First-principles data

compound  symmetry  system  functional  remark  result  expt.
Bi2O6S  C2/c  (110) surface, O (out of 5 O) termination above O (out of OS), S (out of OS), 4 O (out of 5 O) and Bi  r2SCAN  -  specific surface energy 0.48 J/m^2  -
AlBa2O6Sb  Fm-3m  -  PBEsol  -  theoretical density 6.873 g/cc; mean nearest-neighbour distance 2.136 angstrom; lattice parameter along the a axis 7.947 angstrom; ⟨d⟩ from the Ba site to its 12 NNs 2.810 angstrom  -
Br12La7Ru  R-3  -  r2SCAN+rVV10 shifted to the HSE06 gap  -  ordinary refractive index at 589 nm 2.14; c-axis refractive index at 589 nm 1.92  -
hexagonal C(0001)/cubic TaN(100) interface  -  -  r2SCAN+rVV10  -  work of separation per unit area 0.634 J/m^2; minimum atom–atom distance between film and substrate 2.87 angstrom; work function difference (C minus TaN) 1.27 eV  -
L12 ZrRh3  Pm-3m  -  AM05  -  lattice parameter along the a axis 3.899 angstrom  a = 3.927 Å (Cu3Au type)
Cs2F4Ge  P21/m  -  r2SCAN  -  electron band mass 2.00 m_e  -
ZnMnF6  R-3  -  HSE06  -  computed minimum direct energy gap 4.82 eV  -
C4H22Cl3NdO10  P-1  -  r2SCAN+rVV10  -  elastic stiffness C11 40.5 GPa; elastic stiffness C12 25.2 GPa; elastic stiffness C13 21.0 GPa; elastic stiffness C22 47.4 GPa; elastic stiffness C23 19.3 GPa; elastic stiffness C33 44.9 GPa  -
SiCl2  Cmcm  -  r2SCAN+rVV10  -  mean atomic volume 28.6 Å³/atom  SiCl2 (C2/c): volume 30.35 Å³/atom (293 K, diffraction)
MgO6RuSi2  C2/m  -  r2SCAN  -  formation energy from the elements -2.14 eV/atom  -
As3K2  Fmmm  neutral arsenic-site vacancy (site 1 of 2), simulation box of 30 atoms  vdW-DF-cx  -  computed largest gap near E_F 0.472 eV; computed energy separation between the highest filled and lowest empty states 0.000 eV  -
CaW2O2(PO4)2  Fddd  -  r2SCAN+U  has imaginary modes; without LO-TO splitting  highest Γ-point phonon frequency 1131 1/cm  -
AlBa2In2  C2/m  -  r2SCAN  -  ε_2 at 0.5 eV excluding the intraband (Drude) term 36; ε_2 at 0.75 eV excluding the intraband (Drude) term 27; ε_2 at 1 eV excluding the intraband (Drude) term 21; ε_2 at 1.25 eV excluding the intraband (Drude) term 18; ε_2 at 1.5 eV excluding the intraband (Drude) term 16; ε_2 at 2 eV excluding the intraband (Drude) term 17  -
BiScO4  Cmmm  temperature: 300  r2SCAN  -  phonon thermal conductivity κ_ph in the direction where it is highest, from the Boltzmann equation with r2SCAN at 300 K 33.38 W/(m K); directionally averaged lattice thermal conductivity κ_l at 300 K for a monoisotopic composition (Peierls–Boltzmann equation, r2SCAN) 22.91 W/(m K); 4ph scattering rate Γ_4ph normalised by the total rate for heat-carrying modes at 300 K (BTE with r2SCAN force constants) 4.0 %; phonon mean free path at 50% cumulative lattice thermal conductivity at 300 K (BTE, r2SCAN) 55.4 nm; r2SCAN-BTE κ_l ∥ a at 300 K 15.41 W/(m K); b-axis lattice thermal conductivity at 300 K from the Boltzmann transport equation with r2SCAN 19.90 W/(m K)  -
CsLiPuTe3  Cmcm  -  r2SCAN+rVV10  -  largest sphere-integrated spin magnetisation 4.51 μ_B  -
BaZnMnSe3  Cmcm  -  r2SCAN+rVV10  -  main component V_zz of the EFG tensor at Ba -0.83 ×10²¹ V/m²; asymmetry parameter of the electric field gradient at Ba 0.66; absolute value of eQV_zz/h at the barium nucleus 4.74 MHz; maximum barium nuclear quadrupole resonance (NQR) frequency 2.53 MHz; main component V_zz of the EFG tensor at Zn -2.61 ×10²¹ V/m²; asymmetry parameter of the electric field gradient at Zn 0.53  -